Calculated properties

crystal; symmetry; theory; result
Y2GaAlC; P4/mmm; r2SCAN meta-GGA; "shear modulus 73.1 GPa; E-modulus 176 GPa; ν 0.20; crystallographic density D_x 4.94 g/cc; bulk modulus of elasticity 96.8 GPa; universal anisotropy factor A_U 0.31"
Cd2HgSe3; Cmc21; DFT (PBEsol); "minimum optical phonon frequency ω_min at the Γ point (imaginary modes negative) 25.51 cm-1; average κ_L at 300 K 1.578 W/m-K; κ_l,avg (300 K, no isotope scattering) 1.587 W/m-K"
IrCu; R-3m; r2SCAN meta-GGA; volume per atom 13.1 Å³ per atom
CaIn; Pm-3m; r2SCAN meta-GGA; "superconducting pairing gap 0.11 meV; London penetration depth λ_L 39 nm; coherence length 1200 nm; phonon-enhanced Sommerfeld coefficient 3.1 mJ/(K² mol of formula units); N(E_F) for both spins 0.42 per eV per atom; intraband plasma frequency Ω_p 6.4 eV"
Rb2CuTaSe4; Fddd; r2SCAN meta-GGA; calculated smallest valence-to-conduction band separation at the same k-point 2.38 eV
Ca4ZnO5; I4; an estimate of Ce³⁺'s light (PBEsol ΔSCF and a learned potential's force constants, scaled to measurement); estimated Ce³⁺ 5d–4f photoluminescence (PL) energy 2.27 eV
C20H14CdO10; P-1; r2SCAN+rVV10; "convex hull distance ΔE_hull 195 meV atom⁻¹; cohesion energy 5.29 eV atom⁻¹; crystallographic density D_x 2.04 g/cc"
Ca2RhCuSn4; Amm2; r2SCAN meta-GGA; "shear modulus 29.1 GPa; E-modulus 75.9 GPa; ν 0.30; crystallographic density D_x 6.63 g/cc; bulk modulus of elasticity 61.8 GPa; universal anisotropy factor A_U 0.88"